| compound | space group | system | lab value | method | remark | result |
|---|---|---|---|---|---|---|
| CuYbSi | P6₃/mmc | - | - | r2SCAN | - | largest spin moment within a sphere 0.40 μB; best other order less best altermagnet -3.9 meV per magnetic atom |
| AgPd2(PO4)2 | Fddd | at 300 K | - | r2SCAN | - | median free path (heat carriers) 50 nm; median speed (heat carriers) 2.7 km/s; median lifetime (heat carriers) 18 ps |
| Na2PbSnCl6 | R3 | - | - | PET-OMAD-S (machine-learned potential) | - | shear modulus (Hill average) 4.03 GPa; Young's modulus (Hill average) 11.33 GPa; elastic constant C11 25.35 GPa; elastic constant C12 21.05 GPa; elastic constant C13 16.15 GPa; elastic constant C33 22.24 GPa |
| Ta₄Cu₂O₁₁ | C2/c | temperature: 300 | - | Boltzmann equation in r2SCAN+U | - | mean lattice thermal conductivity in r2SCAN+U at 300 K 2.17 W/(m K); lattice thermal conductivity in its worst direction at 300 K by the Boltzmann equation in r2SCAN+U 1.73 W/(m K); ratio of the best direction's lattice thermal conductivity to the worst's at 300 K by the Boltzmann equation in r2SCAN+U 1.66; mean width of the phonons, as a share of their frequency, in r2SCAN+U at 300 K 3.3 %; share of the lattice thermal conductivity that is tunnelling between modes at 300 K by the Boltzmann equation in r2SCAN+U 30.00 % |
| Zr₂Si | Pnma | -1.2% biaxial strain in the (001) plane | unstrained Zr2Si (tetragonal, I4/mcm): band gap 0 eV (metallic, no gap) | mBEEF | - | computed band gap 0.00 eV |
| RbLa4Sb3S2 | R3m | - | - | r2SCAN+rVV10 | - | density 5.32 g/cm³; energy above competing phases 43 meV/atom; cohesive energy 4.97 eV/atom |
| MgVN2 | R-3m | - | - | PBEsol | - | lowest optical phonon at the zone centre (negative if imaginary) 134.0 cm⁻¹ |
| RuTiP | P6̄2m | - | - | r2SCAN | - | mean on site force constant (Ti) 127 N/m; mean on site force constant (Ru) 216 N/m; mean on site force constant (P) 214 N/m |
| Ga₂Pd₂MgLa | P3̄m1 | - | - | r2SCAN | - | reflectance (450 nm) 47 %; reflectance (550 nm) 57 %; reflectance (633 nm) 65 %; reflectance (650 nm) 65 % |
| monoclinic NbLaO₄ | - | -1% biaxial strain in the (010) plane | unstrained NbLaO4 (monoclinic fergusonite, C2/c): band gap 4.35 eV (powder, UV-vis diffuse reflectance) | HSE06 | - | computed band gap 5.34 eV |
| Cu₄Dy₃Ge₄ | Immm | - | - | r2SCAN | - | mean Bader charge (Dy) 1.56 e; mean Bader charge (Cu) -0.23 e; mean Bader charge (Ge) -0.94 e |
| Zn₅Cu₃ | Cmmm | - | - | r2SCAN | - | reflectance (450 nm) 59 %; reflectance (550 nm) 52 %; reflectance (633 nm) 40 %; reflectance (650 nm) 56 % |
| Ga₃Co₇ | C2/m | - | - | SevenNet-l3i5 (machine-learned potential) | without LO-TO splitting | highest zone-center phonon frequency 273 cm⁻¹ |
| W5Mo3 | R32 | (10-10) surface, 6.1 Å film | - | PBEsol | - | work function 4.54 eV |
| ZnCrY₂As₂O₂ | P4̄m2 | - | - | r2SCAN | - | net magnetic moment 0.50 μB per atom |
| InZnY₄O | Cmcm | - | - | r2SCAN | - | volume 24.0 Å³ per atom |
| In | Fmmm | - | In (I4/mmm): plasma energy 10.9 eV (unrestricted Drude plus two-Lorentz fit) | r2SCAN | - | plasma frequency 9.82 eV; rms Fermi velocity 15.0 ×10⁵ m/s; resistivity times mean free path 7.97 ×10⁻¹⁶ Ω m²; lowest plasma frequency 9.47 eV; highest plasma frequency 10.01 eV; resistivity times mean free path along best axis 7.64 ×10⁻¹⁶ Ω m² |
| Tl2AsOF5 | I4mm | - | - | HSE06 | - | computed band gap 4.55 eV |
| GaPd₄Ca₂Si₃ | P4̄m2 | - | - | r2SCAN | - | interband ε2 (0.5 eV) 79; interband ε2 (0.75 eV) 54; interband ε2 (1 eV) 32; interband ε2 (1.25 eV) 24; interband ε2 (1.5 eV) 16; interband ε2 (2 eV) 13 |
| AlSrBa₂Ge₂ | Ibam | - | - | r2SCAN | - | density 4.45 g/cm³ |
| In₅Ni₂Ba | Immm | - | - | r2SCAN | - | mean Bader charge (Ba) 1.23 e; mean Bader charge (Ni) -0.61 e; mean Bader charge (In) 0.00 e |
| Li2BaAsH | Cmcm | - | - | r2SCAN | - | hole mass (along c) 0.23 m_e; hole mass (along a) 0.44 m_e; hole mass (along b) 3.9 m_e |
| Mo₅Si₃ deposited on Si (111), with segregated Er | - | - | - | r2SCAN | - | interface energy 0.72 J/m² |
| WMnCa₂N₄ | Pmn2₁ | - | - | r2SCAN | - | highest phonon frequency 891 cm-1; highest longitudinal phonon frequency at gamma 891 cm-1; mean phonon frequency 354 cm-1; Debye temperature of the mean phonon frequency 679 K; widest phonon gap 135 cm-1; zero point energy 65.9 meV/atom |
| CsAmS₂O₈ | P3̄ | - | - | r2SCAN | - | sizes of spin moments (with spin-orbit coupling, Am) 5.27 μB |
| BSi₂As | I4̄2d | - | - | PET-OMAD-S (machine-learned potential) | - | volume 16.1 Å³ per atom |
| La₃Si₂O₈Cl | C2/c | - | - | r2SCAN | - | formation energy -3.50 eV per atom |
| SnCrS₃ | P2₁/m | - | - | HSE06 | - | computed least direct gap 1.19 eV |
| Bi2TeO6 | Cmce | - | - | r2SCAN | - | mean electron effective mass 0.51 electron masses |
| Cr₂BiSbO₈ | Cmmm | - | - | r2SCAN+U | - | nearest neighbours (Sb–O) 1.97 Å; nearest neighbours (Cr–O) 1.99 Å; nearest neighbours (Bi–O) 2.05 Å |
| ZrSe | P6₃mc | - | - | GFN1-xTB (tight binding) | - | volume 26.6 Å³ per atom |
| Sr₇Ge₂Te₃ | C2/m | - | - | r2SCAN+rVV10 | - | bulk modulus 31 GPa |